Calculated properties

r2SCAN+D4 predicts that beta-GaS (space group P63/mmc) has an average volume per atom of 21.6 Å^3/atom. In the lab, GaS (P63/mmc) shows a volume of 21.57 Å³/atom (diffraction).
r2SCAN with independent particles and G0W0's gap, at 1064 nm predicts that BaAlSnH (space group P3m1, #156) has a double refraction at 1064 nm (if that is longer than the direct-gap wavelength) of 0.558 and a n at 1064 nm (for ħω < direct Eg) of 3.74.
WC gives ScAl3 (space group Pm-3m, #221) (in the ScPt3 lattice) a density of electronic states g(E) within roughly 0.2 eV on either side of the Fermi level of 0.277 states/eV per atom and an average band velocity magnitude at EF of 8.286 10⁵ m/s.
DFT (r2SCAN) gives Li2WO4 (space group Pnma) an electronic part of the relative permittivity (εel) of 3.01, a lowest zone-center optical phonon frequency of -121 1/cm and a highest Γ-point phonon frequency including LO–TO splitting of 949 1/cm.
DFT-PBE predicts that fluorite-type PtGa2 (space group Fm-3m) (+2% biaxial strain in the (110) plane) has an average volume per atom of 18.3 Å^3/atom. When unstrained PtGa2 (Fm-3m) is measured, the volume is 17.21 Å³/atom (diffraction).
DFT (r2SCAN) gives LiAgF4 (space group C2/c) a density of 4.42 g/cm^3, a signed distance to the hull of all other phases (positive above) of -48 meV per atom and a cohesive energy of 3.22 eV/atom.
DFT (r2SCAN) gives ε-TiO a density of 5.17 g/cm^3, a signed distance to the hull of all other phases (positive above) of -71 meV per atom, a cohesive energy of 6.57 eV/atom and a D(EF) of 0.09 per eV per atom. As measured, TiO (NaCl type, Fm-3m) has a density of 4.93 g/cm³ (vacancies on both sublattices). As measured, TiO (phase not stated) has a cohesive energy of 6.44 eV per atom.
DFT-PBE predicts that Li2Pt (space group P6/mmm, #191) has a ΔHf of -0.54 eV/atom.
DFT (r2SCAN) predicts that BaAl2O4 (space group I-4, #82) has a maximum thickness-extensional electromechanical coupling k_t² of 3.2 %, a piezoelectric coefficient e33 along the direction of its maximum of 0.49 C m⁻², a maximum effective transverse piezoelectric coefficient e31,f of 0.80 C m⁻², a highest thin-film figure of merit for energy harvesting (e31,f²/ε) of 7.3 GPa, a piezoelectric d coefficient for hydrostatic loading of 0.0 pC/N and a maximum thickness-shear electromechanical coupling coefficient k² of 10.5 %.
r2SCAN+U gives VOF (space group Pca21, #29) an average volume per atom of 10.9 Å^3/atom.
r2SCAN+U predicts that Mn2VO4 (space group Cm) has a density of 4.76 g/cm^3.
DFT-PBEsol gives Na2Te (space group Fm-3m, #225) a density of 3.023 g/cm^3, a mean nearest-neighbor separation of 3.140 Å, a lattice parameter a of 7.252 Å and a mean distance d_avg of the 4 nearest atoms from the Na site of 3.140 Å. As measured, Na2Te (Fm-3m) has a density of 2.9 g/cm³ and a = 7.314 Å (antifluorite).
DFT (LDA) predicts that InGaAl2P4 (space group Pm, #6) (SL with (m, n) = (1, 1)) has a mean Ga–neighbor distance (4 nearest neighbors) of 2.370 Å and a mean In–neighbor distance (4 nearest neighbors) of 2.491 Å.
hybrid DFT (HSE06) predicts that GaBP2 (space group R3m) has a calculated Eg of 1.16 eV.
DFT (r2SCAN) predicts that Er3Rh5Zn2 (space group R-3m, #166) (remark: 4f moments left out) has a net magnetic moment μ of 0.00 Bohr magnetons per atom.
DFT-PBEsol predicts that K2PtBr4 (space group P4/mmm, #123) (biaxial ε∥ = -1%, (001) plane) has a strain energy of 0.688 meV per atom and an average in-plane normal stress (+ tensile, − compressive) of -0.304 GPa.
r2SCAN+rVV10, averaged at 300 K predicts that LiBaSb (space group P63/mmc, #194) has a mean hole effective mass mh* of 0.428 m₀.
DFT-PBE gives SrCaSn (space group Pnma) a net magnetic moment μ of 0.00 Bohr magnetons per atom.
DFT (r2SCAN) predicts that BaTb2MgO5 (space group Pnma) has a density of 7.40 g/cm^3 and a signed distance to the hull of all other phases (positive above) of 10 meV per atom.
DFT (r2SCAN) predicts that Ba4MgAg2Pb (space group I4/mmm, #139) has a lowest zone-center optical phonon frequency of -48 1/cm and a maximum phonon frequency ω_max at the Gamma point (no NAC) of 164 1/cm.
DFT-PBE predicts that CsLa2F7 (space group C2/c, #15) has a calculated Eg of 5.77 eV.
GFN1-xTB (tight binding) predicts that cubic BN (biaxial ε∥ = +3%, (110) plane) has a calculated smallest valence-to-conduction band gap at the same k-point of 8.705 eV. When BN (hexagonal (layered), P63/mmc) is measured, the smallest direct gap is 6.42 eV (film, 300 K, photocurrent excitation spectroscopy).
DFT (r2SCAN) predicts that Li3OsO4 (space group Cmmm, #65) has a minimum plasma energy over polarizations of 1.27 eV and a solar absorptivity of a planar surface of 72 %.
DFT (r2SCAN) gives Heusler ZrNi2Ga (space group Fm-3m) an average volume per atom of 13.9 Å^3/atom. In the lab, ZrNi2Ga (Fm-3m) shows a volume of 14.21 Å³/atom (diffraction).